DFT results

Ag2MgGeO4 (I-4) / DFT (r2SCAN) / isochoric heat capacity (50 K) 50.4 J/(mol K) / isochoric heat capacity (100 K) 84.8 J/(mol K) / isochoric heat capacity (200 K) 132.0 J/(mol K) / isochoric heat capacity (298 K) 157.6 J/(mol K) / isochoric heat capacity (600 K) 185.6 J/(mol K) / isochoric heat capacity (1000 K) 194.4 J/(mol K)
Si3C (P-4m2, no. 115) / DFT (r2SCAN) / isochoric heat capacity (50 K) 4.8 J/(mol K) / isochoric heat capacity (100 K) 20.8 J/(mol K) / isochoric heat capacity (200 K) 51.6 J/(mol K) / isochoric heat capacity (298 K) 70.8 J/(mol K) / isochoric heat capacity (600 K) 90.8 J/(mol K) / isochoric heat capacity (1000 K) 96.4 J/(mol K)
cesium silver lead fluoride Cs2AgPbF6 (Fm-3m, no. 225) / DFT (r2SCAN) / isochoric heat capacity (50 K) 111 J/(mol K) / isochoric heat capacity (100 K) 181 J/(mol K) / isochoric heat capacity (200 K) 225 J/(mol K) / isochoric heat capacity (298 K) 238 J/(mol K) / isochoric heat capacity (600 K) 246 J/(mol K) / isochoric heat capacity (1000 K) 248 J/(mol K)
strontium palladium scandium oxide Sr2PdScO6 (P2_1/c, no. 14) / DFT (r2SCAN) / isochoric heat capacity (50 K) 37 J/(mol K) / isochoric heat capacity (100 K) 95 J/(mol K) / isochoric heat capacity (200 K) 168 J/(mol K) / isochoric heat capacity (298 K) 203 J/(mol K) / isochoric heat capacity (600 K) 235 J/(mol K) / isochoric heat capacity (1000 K) 244 J/(mol K)
rubidium lanthanum selenide RbLaSe2 (R-3m, no. 166) / r²SCAN+rVV10 / isochoric heat capacity (50 K) 50.0 J/(mol K) / isochoric heat capacity (100 K) 81.2 J/(mol K) / isochoric heat capacity (200 K) 94.4 J/(mol K) / isochoric heat capacity (298 K) 97.2 J/(mol K) / isochoric heat capacity (600 K) 99.2 J/(mol K) / isochoric heat capacity (1000 K) 99.6 J/(mol K)
Er6Cu16Al7 intermetallic (Fm-3m, no. 225) / DFT (r2SCAN) / isochoric heat capacity (50 K) 209 J/(mol K) / isochoric heat capacity (100 K) 458 J/(mol K) / isochoric heat capacity (200 K) 629 J/(mol K) / isochoric heat capacity (298 K) 679 J/(mol K) / isochoric heat capacity (600 K) 710 J/(mol K) / isochoric heat capacity (1000 K) 719 J/(mol K)
PbSbF7 (P-1, no. 2) / r²SCAN+rVV10 / isochoric heat capacity (50 K) 52.2 J/(mol K) / isochoric heat capacity (100 K) 103.5 J/(mol K) / isochoric heat capacity (200 K) 160.2 J/(mol K) / isochoric heat capacity (298 K) 186.3 J/(mol K) / isochoric heat capacity (600 K) 213.3 J/(mol K) / isochoric heat capacity (1000 K) 220.5 J/(mol K)
Ca5GeSe6 (C2/m, no. 12) / r²SCAN+rVV10 / isochoric heat capacity (50 K) 102 J/(mol K) / isochoric heat capacity (100 K) 209 J/(mol K) / isochoric heat capacity (200 K) 271 J/(mol K) / isochoric heat capacity (298 K) 286 J/(mol K) / isochoric heat capacity (600 K) 296 J/(mol K) / isochoric heat capacity (1000 K) 298 J/(mol K)
palladium diphosphide (PdP2) (C2/c, no. 15) / DFT (r2SCAN) / isochoric heat capacity (50 K) 10.5 J/(mol K) / isochoric heat capacity (100 K) 28.5 J/(mol K) / isochoric heat capacity (200 K) 52.8 J/(mol K) / isochoric heat capacity (298 K) 63.0 J/(mol K) / isochoric heat capacity (600 K) 71.4 J/(mol K) / isochoric heat capacity (1000 K) 73.5 J/(mol K)
Cs2IrBr4Cl2 (I4/mmm, no. 139) / r²SCAN+rVV10 / isochoric heat capacity (50 K) 113.4 J/(mol K) / isochoric heat capacity (100 K) 172.8 J/(mol K) / isochoric heat capacity (200 K) 207.9 J/(mol K) / isochoric heat capacity (298 K) 216.9 J/(mol K) / isochoric heat capacity (600 K) 222.3 J/(mol K) / isochoric heat capacity (1000 K) 224.1 J/(mol K)
BiSb7Te12 (C2/m, no. 12) / r²SCAN+rVV10 / isochoric heat capacity (50 K) 304 J/(mol K) / isochoric heat capacity (100 K) 432 J/(mol K) / isochoric heat capacity (200 K) 480 J/(mol K) / isochoric heat capacity (298 K) 490 J/(mol K) / isochoric heat capacity (600 K) 496 J/(mol K) / isochoric heat capacity (1000 K) 498 J/(mol K)
disodium chromate (Na2CrO4) (Cmcm, no. 63) / DFT (r2SCAN) / isochoric heat capacity (50 K) 34.3 J/(mol K) / isochoric heat capacity (100 K) 72.8 J/(mol K) / isochoric heat capacity (200 K) 113.4 J/(mol K) / isochoric heat capacity (298 K) 133.7 J/(mol K) / isochoric heat capacity (600 K) 159.6 J/(mol K) / isochoric heat capacity (1000 K) 168.7 J/(mol K) [measured: heat capacity = 142.3 J/(mol K) (298 K)]
GaAlCl4 (Pnna) / r²SCAN+rVV10 / isochoric heat capacity (50 K) 66.0 J/(mol K) / isochoric heat capacity (100 K) 99.0 J/(mol K) / isochoric heat capacity (200 K) 125.4 J/(mol K) / isochoric heat capacity (298 K) 136.2 J/(mol K) / isochoric heat capacity (600 K) 145.8 J/(mol K) / isochoric heat capacity (1000 K) 148.2 J/(mol K)
shandite-type Ni3Sn2S2 / DFT (r2SCAN) / isochoric heat capacity (50 K) 58.1 J/(mol K) / isochoric heat capacity (100 K) 109.2 J/(mol K) / isochoric heat capacity (200 K) 148.4 J/(mol K) / isochoric heat capacity (298 K) 161.7 J/(mol K) / isochoric heat capacity (600 K) 170.8 J/(mol K) / isochoric heat capacity (1000 K) 173.6 J/(mol K)
copper nickel gold oxide CuNiAuO4 (Imma, no. 74) / r²SCAN+U / isochoric heat capacity (50 K) 22.4 J/(mol K) / isochoric heat capacity (100 K) 60.2 J/(mol K) / isochoric heat capacity (200 K) 115.5 J/(mol K) / isochoric heat capacity (298 K) 142.1 J/(mol K) / isochoric heat capacity (600 K) 165.2 J/(mol K) / isochoric heat capacity (1000 K) 170.8 J/(mol K)
BaNbSbO6 (P-31c, no. 163) / DFT (r2SCAN) / isochoric heat capacity (50 K) 38.7 J/(mol K) / isochoric heat capacity (100 K) 77.4 J/(mol K) / isochoric heat capacity (200 K) 135.9 J/(mol K) / isochoric heat capacity (298 K) 171.0 J/(mol K) / isochoric heat capacity (600 K) 207.9 J/(mol K) / isochoric heat capacity (1000 K) 217.8 J/(mol K)
AlTaO4 (Pnc2) / DFT (r2SCAN) / isochoric heat capacity (50 K) 10.2 J/(mol K) / isochoric heat capacity (100 K) 32.4 J/(mol K) / isochoric heat capacity (200 K) 77.4 J/(mol K) / isochoric heat capacity (298 K) 104.4 J/(mol K) / isochoric heat capacity (600 K) 135.0 J/(mol K) / isochoric heat capacity (1000 K) 144.0 J/(mol K) [measured: AlTaO4 (C2/m): heat capacity = 97.08 J/(mol K) (polycrystal, 273 K, DSC)]
milotaite (PdSbSe) / DFT (r2SCAN) / isochoric heat capacity (50 K) 27.3 J/(mol K) / isochoric heat capacity (100 K) 54.3 J/(mol K) / isochoric heat capacity (200 K) 68.7 J/(mol K) / isochoric heat capacity (298 K) 72.0 J/(mol K) / isochoric heat capacity (600 K) 74.1 J/(mol K) / isochoric heat capacity (1000 K) 74.7 J/(mol K)
cesium uranium selenide Cs4USe5 (I4, no. 79) / r²SCAN+rVV10 / isochoric heat capacity (50 K) 153 J/(mol K) / isochoric heat capacity (100 K) 210 J/(mol K) / isochoric heat capacity (200 K) 238 J/(mol K) / isochoric heat capacity (298 K) 244 J/(mol K) / isochoric heat capacity (600 K) 248 J/(mol K) / isochoric heat capacity (1000 K) 249 J/(mol K)
zinc hexafluorostannate (ZnSnF6) (R-3, no. 148) / DFT (r2SCAN) / isochoric heat capacity (50 K) 35.2 J/(mol K) / isochoric heat capacity (100 K) 85.6 J/(mol K) / isochoric heat capacity (200 K) 141.6 J/(mol K) / isochoric heat capacity (298 K) 167.2 J/(mol K) / isochoric heat capacity (600 K) 189.6 J/(mol K) / isochoric heat capacity (1000 K) 196.0 J/(mol K)
copper nickel oxide CuNiO2 (C2/m, no. 12) / r²SCAN+U / isochoric heat capacity (50 K) 9.2 J/(mol K) / isochoric heat capacity (100 K) 31.6 J/(mol K) / isochoric heat capacity (200 K) 64.4 J/(mol K) / isochoric heat capacity (298 K) 80.0 J/(mol K) / isochoric heat capacity (600 K) 94.0 J/(mol K) / isochoric heat capacity (1000 K) 97.6 J/(mol K)
YB12 (Fm-3m) / DFT (r2SCAN) / isochoric heat capacity (50 K) 6 J/(mol K) / isochoric heat capacity (100 K) 32 J/(mol K) / isochoric heat capacity (200 K) 101 J/(mol K) / isochoric heat capacity (298 K) 166 J/(mol K) / isochoric heat capacity (600 K) 265 J/(mol K) / isochoric heat capacity (1000 K) 300 J/(mol K)
V(SeO3)2 (P2_1/c, no. 14) / r²SCAN+U / isochoric heat capacity (50 K) 30.6 J/(mol K) / isochoric heat capacity (100 K) 71.1 J/(mol K) / isochoric heat capacity (200 K) 129.6 J/(mol K) / isochoric heat capacity (298 K) 164.7 J/(mol K) / isochoric heat capacity (600 K) 205.2 J/(mol K) / isochoric heat capacity (1000 K) 216.9 J/(mol K)
calcium ruthenium fluoride CaRuF6 (P312, no. 149) / DFT (r2SCAN) / isochoric heat capacity (50 K) 39.2 J/(mol K) / isochoric heat capacity (100 K) 86.4 J/(mol K) / isochoric heat capacity (200 K) 142.4 J/(mol K) / isochoric heat capacity (298 K) 166.4 J/(mol K) / isochoric heat capacity (600 K) 189.6 J/(mol K) / isochoric heat capacity (1000 K) 196.0 J/(mol K)
barium rhenium oxide Ba2ReO5 (Pnma, no. 62) / DFT (r2SCAN) / isochoric heat capacity (50 K) 47.2 J/(mol K) / isochoric heat capacity (100 K) 90.4 J/(mol K) / isochoric heat capacity (200 K) 138.4 J/(mol K) / isochoric heat capacity (298 K) 163.2 J/(mol K) / isochoric heat capacity (600 K) 188.0 J/(mol K) / isochoric heat capacity (1000 K) 195.2 J/(mol K)
scandium cobalt carbide Sc3CoC4 (Immm, no. 71) / DFT (r2SCAN) / isochoric heat capacity (50 K) 8.0 J/(mol K) / isochoric heat capacity (100 K) 44.0 J/(mol K) / isochoric heat capacity (200 K) 108.8 J/(mol K) / isochoric heat capacity (298 K) 143.2 J/(mol K) / isochoric heat capacity (600 K) 180.8 J/(mol K) / isochoric heat capacity (1000 K) 192.0 J/(mol K)
CaFe2O4-type BaDy2S4 / r²SCAN+rVV10 / isochoric heat capacity (50 K) 51.1 J/(mol K) / isochoric heat capacity (100 K) 107.1 J/(mol K) / isochoric heat capacity (200 K) 150.5 J/(mol K) / isochoric heat capacity (298 K) 163.1 J/(mol K) / isochoric heat capacity (600 K) 171.5 J/(mol K) / isochoric heat capacity (1000 K) 173.6 J/(mol K)
Ti2Ni2Sn intermetallic (P4_2/mnm, no. 136) / DFT (r2SCAN) / isochoric heat capacity (50 K) 25.0 J/(mol K) / isochoric heat capacity (100 K) 72.5 J/(mol K) / isochoric heat capacity (200 K) 107.0 J/(mol K) / isochoric heat capacity (298 K) 116.5 J/(mol K) / isochoric heat capacity (600 K) 122.5 J/(mol K) / isochoric heat capacity (1000 K) 124.0 J/(mol K)
NGO (NdGaO3) (Pnma, no. 62) / DFT (r2SCAN) / isochoric heat capacity (50 K) 14.5 J/(mol K) / isochoric heat capacity (100 K) 41.0 J/(mol K) / isochoric heat capacity (200 K) 80.0 J/(mol K) / isochoric heat capacity (298 K) 99.0 J/(mol K) / isochoric heat capacity (600 K) 117.0 J/(mol K) / isochoric heat capacity (1000 K) 122.0 J/(mol K) [measured: heat capacity = 423 J/(mol K) for Nd4Ga4O12 (295 K, quoted experimental value)]
ordered Ba0.5Sr0.5BiO3 (P2_1, no. 4) / DFT (r2SCAN) / isochoric heat capacity (50 K) 30.5 J/(mol K) / isochoric heat capacity (100 K) 62.0 J/(mol K) / isochoric heat capacity (200 K) 95.5 J/(mol K) / isochoric heat capacity (298 K) 109.0 J/(mol K) / isochoric heat capacity (600 K) 120.0 J/(mol K) / isochoric heat capacity (1000 K) 123.0 J/(mol K)
palladium thallium arsenide Pd5TlAs (P4/mmm, no. 123) / DFT (r2SCAN) / isochoric heat capacity (50 K) 70.0 J/(mol K) / isochoric heat capacity (100 K) 129.5 J/(mol K) / isochoric heat capacity (200 K) 161.0 J/(mol K) / isochoric heat capacity (298 K) 168.0 J/(mol K) / isochoric heat capacity (600 K) 172.9 J/(mol K) / isochoric heat capacity (1000 K) 174.3 J/(mol K)
Zn3Ti2O7 (Cmc21) / DFT (r2SCAN) / isochoric heat capacity (50 K) 37 J/(mol K) / isochoric heat capacity (100 K) 97 J/(mol K) / isochoric heat capacity (200 K) 187 J/(mol K) / isochoric heat capacity (298 K) 234 J/(mol K) / isochoric heat capacity (600 K) 280 J/(mol K) / isochoric heat capacity (1000 K) 292 J/(mol K)